Simulation summary

At the r²SCAN+rVV10 level, the (100) surface of Tl2Te3 in C2/c (ending in Tl over Te, from the bulk band edges) shows a surface ionization potential (IP) of 4.36 eV.

At the DFT (r2SCAN) level, Al1 Pd2 Sn1 in P4/mmm shows a mean net atomic charge of Pd from Bader analysis of -1.12 e, a mean net atomic charge of Al from Bader analysis of 1.89 e and a mean net atomic charge of Sn from Bader analysis of 0.36 e.

According to HISS, a sheet of CdMn2Br6 in P-31m (1 layer) has a maximum atom-resolved spin moment of 4.696 Bohr magnetons.

At the r²SCAN+rVV10 level, AgPd2AuF8 in P-1 shows a bulk interlayer spacing of 2.98 Å and a min. interlayer contact length of 2.71 Å.

According to DFT (r2SCAN), CsLiCrO4 in P21/c has a B/G ratio of 2.75, a longitudinal elastic wave velocity (vl) of 3.58 km s⁻¹, a shear wave velocity of 1.77 km s⁻¹, an average sound velocity of 1.99 km s⁻¹, a θD of 228 K and an amorphous limit of the lattice thermal conductivity of 0.59 W/m·K.

At the DFT (PBEsol) level, Ag4 Al1 Ga3 Zr4 in Imm2 (remark: doubtful: it relaxed to a cell whose proportions differ from the given one's by over 8%) shows an average volume per atom of 17.9 Å^3/atom.

According to HSE06 + SOC, ZrSnS3 in Pnma has an intrinsic Seebeck coefficient at 900 K of -132 μV/K.

According to DFT (r2SCAN), Hf1 Ta2 in P6_3/mmc has an ωp,mid/ωp,max (principal values) of 1, a flat-surface solar absorptance of 38 %, a visible light transmittance of a film 200 nm thick of 0.00 %, a −Re(ε)/Im(ε) at a wavelength of 555 nm of 0.00, a reflectivity at 555 nm of 56 % and a polarization-dependent reflectance difference (555 nm) of 4 points.

According to r²SCAN with HSE06 band edges, a Mg dopant on a La site in Cu1 La1 Se2 in P2_1/c (remark: further charges may be stable) has an E(+/-) - E_VBM of 0.06 eV and an E_CBM - E(+/-) of 1.66 eV.

At the PET-OMat-S (machine-learned potential) level, BaAu4Sb in F-43m shows a bulk modulus K of 73 GPa.

According to MACE-MPA-0 (machine-learned potential), LuZr3N4 in Cmmm has a Hill shear modulus of 153.7 GPa, a Young's modulus (Voigt–Reuss–Hill average) of 380.1 GPa, a νH of 0.236, a longitudinal wave velocity of the polycrystalline aggregate of 7.240 km s⁻¹, a shear sound speed (polycrystalline) of 4.254 km s⁻¹ and a θD from elastic constants of 607.6 K.

At the DFT (LDA) level, carbon bisulfide in Cmce shows a calculated lowest direct bandgap of 3.157 eV.

Experimentally, MgZnO2 (alloy, P63mc) has a band gap of 4.5 eV (film). According to hybrid DFT (HSE06), MgZnO2 in R3m (-3% uniaxial strain along [11-20]) has a calculated lowest direct bandgap of 3.330 eV.

According to RPBE, the (100) surface of Mn3AlC in Pm-3m has a RPBE-calculated adsorption energy E_ads for OH of -0.65 eV.

According to DFT (r2SCAN), VNiRuPt in Pmmm has an optical reflectivity R at 450 nm of 68 %, an optical reflectivity R at 550 nm of 68 %, an optical reflectivity R at 633 nm of 67 % and an optical reflectivity R at 650 nm of 67 %.

According to r²SCAN+rVV10, cubic copper(110) grown on cubic iron monosilicide (110) (remark: this method failed a lab check: work of separation) has a work of separation per unit area of 3.67 J/m2.

According to DFT (r2SCAN), Al15 Er4 Y1 in R-3m has a mean net atomic charge of Er from Bader analysis of 1.17 e, a mean net atomic charge of Y from Bader analysis of 1.32 e and a mean net atomic charge of Al from Bader analysis of -0.40 e.

According to r²SCAN+U, RbCrUO6 in P21/c has an absolute value of the nuclear quadrupole coupling constant of chromium of 38.0 MHz and a highest ν_NQR(Cr) of 19.0 MHz.

At the r²SCAN+U level, Fe2(SeO4)3 in R-3 shows an electron effective mass m* of 17.00 mₑ.

At the r²SCAN + SOC level, electrons as charge carriers in Hf2 Mg3 N6 Ti1 in C2/m (remark: The undoped crystal's own electrons and holes change the coefficient by 10 μV/K or more up to 10¹⁸ per cm³ at 900 K, and the second set's often at heavier doping and lower temperature too. Those values hang on the gap, and on giving electrons and holes the same relaxation time. r2SCAN usually makes a gap too narrow. HSE06 gives these bands a gap of 1.73 eV) shows a peak relaxation-time-normalized power factor at room temperature of 12 ×10¹⁰ W/(m K² s), a peak relaxation-time-normalized power factor at 600 K of 33 ×10¹⁰ W/(m K² s) and a peak relaxation-time-normalized power factor at 900 K of 52 ×10¹⁰ W/(m K² s).

At the DFT (r2SCAN) level, sodium acid fluoride in R-3m (300 K) shows a 90% quantile of the κL-weighted phonon frequency distribution of 156 cm⁻¹.

At the hybrid DFT (HSE06) level, PdPtS2 in Pmna (temperature: 300) shows a HSE06 lattice thermal conductivity κ_lat in the c direction at room temperature from the phonon Boltzmann equation of 55.32 W/m·K.

According to r²SCAN+U, MgTaV2O6 in P1 has an elastic modulus c44 of 86.7 GPa, an elastic modulus c55 of 82.3 GPa, an elastic modulus c66 of 79.8 GPa, an elastic modulus c14 of 0.5 GPa, an elastic modulus c15 of -0.2 GPa and an elastic modulus c16 of 3.3 GPa.

At the DFT (r2SCAN) level, Co4 Sc3 Ti1 in P4/mmm shows an occupation n_3d per Sc atom of 2.0, an EF-referenced center of mass of the occupied Sc 3d partial DOS of -1.77 eV, an occupation n_3d per Ti atom of 2.9, an EF-referenced center of mass of the occupied Ti 3d partial DOS of -2.10 eV, an occupation n_3d per Co atom of 7.9 and an EF-referenced center of mass of the occupied Co 3d partial DOS of -1.84 eV.